BiSI (C2/m, no. 12) / HSE06+D3(BJ) / formation enthalpy: -0.7 eV/atom [observed: BiSI (Pnma): formation enthalpy = -116.3 kJ/mol (powder, 298 K, decomposition pressure measurements)]
Sr6Ca12Mg (R-3, no. 148) / r²SCAN / nearest-neighbour bond length d(Ca–Mg): 3.80 Å / nearest-neighbour bond length d(Sr–Mg): 3.80 Å / Ca–Ca nearest-neighbor distance: 3.81 Å
Cs6Br5Cl (C2/m, no. 12) / r²SCAN+rVV10 / V_zz at the Cl nucleus: 0.094 ×10²¹ V/m² / quadrupole asymmetry parameter for chlorine: 0.01 / absolute value of the nuclear quadrupole coupling constant of chlorine: 0.186 MHz / maximum chlorine nuclear quadrupole resonance (NQR) frequency: 0.093 MHz
LiNbO3-type ZnGeO3, O self-interstitial (O_i) / r²SCAN with HSE06 band edges / (+1/+2) thermodynamic transition level above the valence band edge: 0.71 eV / (+1/+2) thermodynamic transition level below the conduction band edge: 2.96 eV / (0/+1) thermodynamic transition level above the valence band edge: 1.06 eV / (0/+1) thermodynamic transition level below the conduction band edge: 2.62 eV / (-2/0) thermodynamic transition level above the valence band edge: 3.20 eV / (-2/0) thermodynamic transition level below the conduction band edge: 0.48 eV
KCuMnSe3 (P2_1/m, no. 11) / r²SCAN / absolute value of the nuclear quadrupole coupling constant of copper: 10.8 MHz / maximum copper nuclear quadrupole resonance (NQR) frequency: 5.88 MHz / V_zz at the Mn nucleus: 0.57 ×10²¹ V/m² / quadrupole asymmetry parameter for manganese: 0.34 / absolute value of the nuclear quadrupole coupling constant of manganese: 4.53 MHz / maximum manganese nuclear quadrupole resonance (NQR) frequency: 1.33 MHz
K4Br2IClF4 (Amm2, no. 38) / r²SCAN+SOC / m_e*: 1.26 m0
LiCu2VSe3S (Cm, no. 8) / GGA-PBEsol / K_0: 25 GPa
BiRhSe (P2_13, no. 198), Br-for-Se substitution (BrSe) / DD-RSH-CAM (remark: further charges may be stable) / (0/+1) thermodynamic transition level above the valence band edge: 0.50 eV / (0/+1) thermodynamic transition level below the conduction band edge: 0.02 eV
P3121 BeF2(10-10) on Pnma BaSi2O5(100) / r²SCAN+rVV10 / shortest nearest-neighbour distance across the interface: 1.49 Å
GaCmTeO6 (P-31c, no. 163) / HSE06 / theoretical min. direct gap: 4.62 eV / theoretical band gap with SOC: 4.12 eV
Ca2FeCrO5 (Pnma) / r²SCAN+U / net magnetization: 0.0 Bohr magnetons per atom
ZrMo4Ge3 (I4/mcm) / r²SCAN / atomic volume: 16 Å³/atom
Li2HfS3 (C2/c, no. 15) / r²SCAN / m_e*: 0.45 m0
Ag2SnSe3 (Imm2, no. 44), Ag vacancy (VAg), at the defect's most favorable μ limit / r²SCAN+rVV10 with HSE06 band edges / formation energy at the VBM for charge state 0: 0.45 eV / formation energy at the VBM for charge state -1: 0.53 eV
CuAlBr4 (P-42c, no. 112), Se-for-Br substitution (SeBr), at the chemical potentials of the host's decomposition phases / r²SCAN+rVV10 with HSE06 band edges (remark: further charges may be stable) / formation energy at the VBM for charge state 0: 1.06 eV / formation energy at the VBM for charge state -1: 2.93 eV
Hf12.5Al25O62.5 glass, Ce-for-Al substitution (CeAl) / HSE06 (remark: this method missed its lab check; a learned potential made the glass) / std. dev. over sites, vertical level vs. VBM, +1 → 0: 0.29 eV / std. dev. over sites, vertical level vs. VBM, 0 → +1: 0.37 eV
BaLaPd6Au4 (Immm, no. 71) / WC / formation enthalpy: -0.5 eV/atom
DyMn6Ge6 (P6/mmm) / r²SCAN / avg. Bader vol. (Dy): 15.0 Å^3 / avg. Bader vol. (Mn): 11.8 Å^3 / avg. Bader vol. (Ge): 17.2 Å^3
Hf3SnCN (P-3m1, no. 164) / r²SCAN / DOS at the Fermi level: 0.19 per eV per atom
Ag2SnS2Te (Cmc2_1, no. 36), (100) surface plane, 12.3-Å-thick slab / HSE06 / theoretical electronic band gap: 2.0 eV
Sr2ZnPtO6 (I4/m, no. 87) / r²SCAN / formation enthalpy: -1.8 eV/atom
FeRuAl2 (P2/m, no. 10) / r²SCAN / formation enthalpy: -0.5 eV/atom
Zr4HgC2Bi (P-6m2) / vdW-DF-cx / DOS near E_F (about ±0.2 eV): 0.530 states/eV per atom
PtAuF6 (C2/c, no. 15) / r²SCAN / avg. Bader vol. (Pt): 12.6 Å^3 / avg. Bader vol. (Au): 18.8 Å^3 / avg. Bader vol. (F): 14.3 Å^3